Ti5Mo (P-1, triclinic) by r2SCAN meta-GGA -> reflectance at 450 nm 53 %, reflectance at 550 nm 55 %, reflectance at 633 nm 57 %, reflectance at 650 nm 58 %
VO(PO4) (C2/c, monoclinic) by r2SCAN meta-GGA -> energy above hull (E_hull) 74 meV/atom, cohesive energy 5.54 eV per atom, ρ 3.43 g cm⁻³
SrCa2 (P4/nmm, tetragonal) by r2SCAN meta-GGA -> interband part of Im ε(ω) at a photon energy of 3 eV 1.8, interband part of Im ε(ω) at a photon energy of 5 eV 2.4
PaS2I (Pmmn, orthorhombic), at 300 K by r²SCAN+rVV10 -> median phonon group velocity (heat-carrying modes, minimum-κ direction) 0.87 km/s, median lifetime of heat-carrying phonons along the direction of lowest thermal conductivity 25 ps
Fr2TlYbF6 (Fm-3m) by r2SCAN meta-GGA -> magnetisation μ0M 0.052 T
ZnInGaO4 (R3m, rhombohedral) by HSE06 hybrid DFT -> computed Eg^dir 3.04 eV, ρ 6.39 g cm⁻³, energy above the convex hull of competing phases 21 meV/atom; vs experiment: ZnInGaO4 (R-3m): band gap = 3.27 eV (powder, optical gap); ZnInGaO4 (amorphous): density = 5.9 g/cm³ (film, X-ray reflectivity)
SmNi4Sn2 (I4/mcm, tetragonal) by r2SCAN meta-GGA -> mean net atomic charge of Sm from Bader analysis 1.49 e, mean net atomic charge of Ni from Bader analysis -0.42 e, mean net atomic charge of Sn from Bader analysis 0.10 e
Lu2Fe3Co4B3 (P6/mmm, hexagonal), (10-13) surface plane by r2SCAN meta-GGA -> E_surf 2.52 J m-2
TiWPtCu (Pmmm, orthorhombic) by r2SCAN meta-GGA -> formation energy per atom -0.23 eV per atom
Li3Ti3Ir3Sn2Si (Imm2, orthorhombic) by HSE06 hybrid DFT (remark: doubtful: it includes the strain energy of another functional's geometry) -> E_mix (ref. LiTiIrSn and LiTiIrSi, both F-43m) 8.378 meV/atom
Ni2SnAs (Pmmn) by r2SCAN meta-GGA -> interband part of Im ε(ω) at a photon energy of 3 eV 12, interband part of Im ε(ω) at a photon energy of 5 eV 8.5
CuMgCoF6 (C2/c, monoclinic) by HSE06 hybrid DFT -> magnitude of the largest Co magnetic moment within atomic spheres 2.63 μ_B, magnitude of the largest Cu magnetic moment within atomic spheres 0.84 μ_B
BaMg2As2 (0001) (P-3m1) with a BaTiO3 (010) (Amm2) overlayer by r²SCAN+rVV10 with HSE06 band edges -> valence band offset ΔEv (positive if lower in BaMg2As2) -3.29 eV, conduction band offset ΔEc (positive if lower in BaMg2As2) -1.35 eV
amorphous Ti44La22Si20Hf14 oxide by r²SCAN+rVV10 (remark: a learned potential made the glass; this method failed its lab check; its conductivities tend to be low) -> 600 K thermal conductivity by the Allen-Feldman (AF) method 0.914 W m-1 K-1
As2Se2S (R-3m, rhombohedral) by r²SCAN + spin-orbit coupling (remark: The undoped crystal's own electrons and holes change the coefficient by 10 μV/K or more up to 10¹⁸ per cm³ at 600 K and up to 10¹⁹ at 900 K, and the second set's often at heavier doping and lower temperature too. Those values hang on the gap, and on giving electrons and holes the same relaxation time. r2SCAN usually makes a gap too narrow. HSE06 gives these bands a gap of 0.80 eV) -> Seebeck tensor component Saa at 300 K without doping -479 uV/K, Seebeck tensor component Saa at 600 K without doping -184 uV/K, Seebeck tensor component Saa at 900 K without doping -116 uV/K, intrinsic Seebeck coefficient along the c axis at 300 K 377 uV/K, intrinsic Seebeck coefficient along the c axis at 600 K 310 uV/K, intrinsic Seebeck coefficient along the c axis at 900 K 220 uV/K
NiTa3N2 (P-6m2, hexagonal) by DFT (PBEsol) -> ρ 14.40 g cm⁻³, energy above the convex hull of competing phases 283 meV/atom, total DOS at the Fermi energy 0.67 per eV per atom
BaCu2Te2 (P-3m1, trigonal) by DFT (PBEsol) (remark: without LO-TO splitting) -> highest phonon wavenumber at q = 0 (without LO–TO splitting) 158 1/cm
LiSnI3 (Cmc21, orthorhombic) by r²SCAN+rVV10 -> computed Eg (monolayer) 2.49 eV, computed Eg,dir (monolayer) 2.78 eV, computed monolayer band gap with spin-orbit coupling 2.31 eV
FeCo3Si2 (C2/m, monoclinic), at 7.5 GPa by PBEsol+DMFT -> computed VBM–CBM gap 0.00 eV
FeZr6Br14 (Cmce, orthorhombic) by r²SCAN+rVV10 -> electron effective mass m* 11.00 m₀
LaZn12 (I4/mmm, tetragonal) by r2SCAN meta-GGA (remark: metallic, and in good metals electrons carry most of the heat) -> bulk modulus divided by modulus of rigidity 1.49, longitudinal wave velocity 4.73 km/s, transverse elastic wave velocity vt 2.82 km/s, average sound speed v_avg 3.12 km/s, θD 370 K, minimum phonon thermal conductivity 0.92 W m-1 K-1
Ca3PtO6 (R-3) by r2SCAN meta-GGA (remark: may be too low, without LO-TO splitting) -> highest lattice vibrational frequency 674 1/cm
MnPd (P4/mmm, tetragonal), at 12 GPa by WC (remark: not the ground state; doubtful: the average over energy may be far from the value at the Fermi level itself, and can even change the other way) -> density of states N(E) averaged over approximately EF ± 0.2 eV 0.491 states/eV per atom
α-NaFeO2-type SrHfN2 (R-3m, rhombohedral), Hf interstitial, in the growth that favours it most by r²SCAN with HSE06 band edges (remark: further charges may be stable) -> formation energy in the +4 charge state with the Fermi level at the valence band maximum 0.95 eV, formation energy in the +3 charge state with the Fermi level at the valence band maximum 2.12 eV, formation energy in the +2 charge state with the Fermi level at the valence band maximum 3.30 eV, formation energy in the +1 charge state with the Fermi level at the valence band maximum 4.48 eV, formation energy in the 0 charge state with the Fermi level at the valence band maximum 5.67 eV
Sn3GeO8 (Pmmm), +1% biaxial strain in the (010) plane by mBJ -> direction-averaged hole mass mh (harmonic mean) 2.137 m₀
ordered Ge0.75Sn0.25Se0.5Te0.5 (P4mm, tetragonal), +0.8% uniaxial strain along [110] by HSE06 hybrid DFT -> mean transverse normal strain -0.030 %
Hf2Ti2O (P4/mmm, tetragonal), +1% uniaxial strain along [110] by HSE06 hybrid DFT -> wavenumber of the lowest-lying optical phonon at the Brillouin zone centre (negative if imaginary) 119.7 1/cm
Ca2Sn (001) (Pnma)/Sr2Si (001) (Pnma) stack, coincidence cell 2 by r²SCAN+rVV10 -> interface separation energy 1.44 J m-2, shortest interatomic distance across the interface 3.03 Å, interfacial dipole 0.605 eV
Fe2CoAl (P4mm) by r2SCAN meta-GGA -> volume 11.8 Å³/atom
V3Si (111) (Pm-3n)/MoS2 (0001) (P63/mmc) stack by r²SCAN+rVV10 (remark: this method failed a lab check: work of separation) -> interface separation energy 1.89 J m-2
AgNbO(SeO3)2 (Cmcm, orthorhombic) by r²SCAN + spin-orbit coupling -> SOC-induced valence-band spin splitting 0.00 meV, α (VB spin splitting) 0.00 eV Å, conduction-band spin splitting Δc 0.00 meV, conduction-band spin-splitting constant α 0.00 eV Å
CsNa2Bi (Pmmn, orthorhombic), at 1.5 GPa by PET-OMAD-S (machine-learned potential) (remark: doubtful: the result may have an error that comes from the set-up or the analysis) -> wavenumber of the lowest-lying optical phonon at the Brillouin zone centre (negative if imaginary) 62.11 1/cm